DFT-PBEsol run on Pt7Cu [Fm-3m, no. 225] (remark: doubtful) finished: electron-phonon coupling strength λ = 0.426
DFT-PBEsol run on YAs [Fm-3m, no. 225], on the lattice of YSb (remark: doubtful) finished: electron-phonon coupling strength λ = 0.147, electron mean free path λ (300 K) = 17.02 nm
DFT-r2SCAN run on rock-salt LaS [Fm-3m, no. 225] finished: electron-phonon coupling strength λ = 0.421, electron mean free path λ (300 K) = 6.533 nm
DFT-PBEsol run on rock-salt ZrC [Fm-3m], +1.5% uniaxial strain along [110] finished: electron-phonon coupling strength λ = 0.174, electron mean free path λ (300 K) = 21.31 nm
DFT-PBEsol run on Ag, at 15 GPa finished: electron-phonon coupling strength λ = 0.093, electron mean free path λ (300 K) = 67.58 nm [experimental value: Ag (Fm-3m) at ambient pressure: electron–phonon coupling constant = 0.1 (point-contact (transport-like) lambda, free-electron model, point-contact spectroscopy)]
DFT-PBEsol run on gamma TiAl, -1.6% uniaxial strain along [110] finished: electron-phonon coupling strength λ = 0.454, electron mean free path λ (300 K) = 4.951 nm
DFT-PBEsol run on Mo (remark: doubtful) finished: electron-phonon coupling strength λ = 0.430 [experimental value: electron–phonon coupling constant = 0.41 (bcc)]
DFT-PBEsol run on MgAu [Pm-3m], on the lattice of MgPd finished: electron-phonon coupling strength λ = 0.267, electron mean free path λ (300 K) = 24.78 nm
DFT-PBEsol run on ZrNbMo2 [Fm-3m, no. 225] (remark: doubtful) finished: electron-phonon coupling strength λ = 0.654
DFT-r2SCAN run on fcc Ca (remark: doubtful) finished: electron-phonon coupling strength λ = 0.125, electron mean free path λ (300 K) = 24.01 nm
DFT-PBEsol run on MoP [P-6m2], +0.75% uniaxial strain along [1-100] finished: electron-phonon coupling strength λ = 0.266, electron mean free path λ (300 K) = 11.09 nm
DFT-PBEsol run on rock-salt HfN [Fm-3m], at 1.5 GPa finished: electron-phonon coupling strength λ = 0.714, electron mean free path λ (300 K) = 6.156 nm
DFT-PBEsol run on hexagonal close-packed Mg, +4.5% biaxial strain in the (10-10) plane finished: electron-phonon coupling strength λ = 0.285, electron mean free path λ (300 K) = 23.42 nm [experimental value: unstrained Mg (P63/mmc): electron–phonon coupling constant = 0.35]
DFT-PBEsol run on A15 Nb3Ir, on the lattice of Nb3Au finished: electron-phonon coupling strength λ = 0.612, electron mean free path λ (300 K) = 4.079 nm
DFT-PBEsol run on Ti2WAl5 [P4/mmm, no. 123] (remark: doubtful) finished: electron-phonon coupling strength λ = 0.424
DFT-r2SCAN run on B2 ScCu, on the lattice of ScPt finished: electron-phonon coupling strength λ = 0.532, electron mean free path λ (300 K) = 3.906 nm
DFT-PBEsol run on SrSi [Cmcm, no. 63] finished: electron-phonon coupling strength λ = 0.220, electron mean free path λ (300 K) = 9.202 nm
DFT-r2SCAN run on CsCl-type LuAu finished: electron-phonon coupling strength λ = 0.484, electron mean free path λ (300 K) = 6.325 nm
DFT-r2SCAN run on TiW7 [Im-3m] (remark: doubtful) finished: electron-phonon coupling strength λ = 0.170
DFT-PBEsol run on TaRhCoAl [P4mm] (remark: doubtful) finished: electron-phonon coupling strength λ = 0.557
DFT-r2SCAN run on MgCu2-type ZrZn2, -2% uniaxial strain along [001] (remark: doubtful: the k-mesh, or the interpolation on it, may be too coarse) finished: electron-phonon coupling strength λ = 0.952
DFT-PBEsol run on Na [Im-3m, no. 229] finished: electron-phonon coupling strength λ = 0.182, electron mean free path λ (300 K) = 38.88 nm [experimental value: electron–phonon coupling constant = 0.16 (recommended thermodynamic lambda)]
DFT-PBEsol run on ZrN [Fm-3m, no. 225], on the lattice of ZrC finished: electron-phonon coupling strength λ = 0.847, electron mean free path λ (300 K) = 4.422 nm [experimental value: unstrained ZrN (Fm-3m): electron–phonon coupling constant = 0.6266 (by McMillan's formula)]
DFT-r2SCAN run on L12 ScAl3 (remark: doubtful) finished: electron-phonon coupling strength λ = 0.201
DFT-PBEsol run on fluorite-type PtAl2, +0.8% biaxial strain in the (110) plane finished: electron-phonon coupling strength λ = 0.407, electron mean free path λ (300 K) = 13.31 nm
DFT-PBEsol run on Ga [Cmce], +1% uniaxial strain along [100] finished: electron-phonon coupling strength λ = 0.461, electron mean free path λ (300 K) = 12.11 nm [experimental value: unstrained Ga (α, Cmce): electron–phonon coupling constant = 0.4 (by McMillan's formula, from measured Tc with mu* = 0.13)]
DFT-r2SCAN run on body-centered cubic V, at 4 GPa (remark: doubtful) finished: electron-phonon coupling strength λ = 2.149, electron mean free path λ (300 K) = 1.306 nm [experimental value: V (Im-3m) at ambient pressure: electron–phonon coupling constant = 0.59 (empirical value)]
DFT-PBEsol run on Li3In2 [R-3m, no. 166], +3% shear strain between [1-100] and [0001] finished: electron-phonon coupling strength λ = 0.316, electron mean free path λ (300 K) = 14.79 nm
DFT-r2SCAN run on rock-salt ZrB finished: electron-phonon coupling strength λ = 0.510, electron mean free path λ (300 K) = 6.906 nm
DFT-r2SCAN run on beta1-Ni3Si, -2.4% uniaxial strain along [110] (remark: doubtful) finished: electron-phonon coupling strength λ = 0.125, electron mean free path λ (300 K) = 9.556 nm
DFT-r2SCAN run on fluorite-type PtSn2 finished: electron-phonon coupling strength λ = 0.338, electron mean free path λ (300 K) = 14.17 nm
DFT-r2SCAN run on YB6 [Pm-3m, no. 221], at 7.5 GPa finished: electron-phonon coupling strength λ = 0.851, electron mean free path λ (300 K) = 4.932 nm [experimental value: YB6 (hexaboride, Pm-3m) at ambient pressure: electron–phonon coupling constant = 0.9 (single crystal, tunnelling, tunneling spectroscopy)]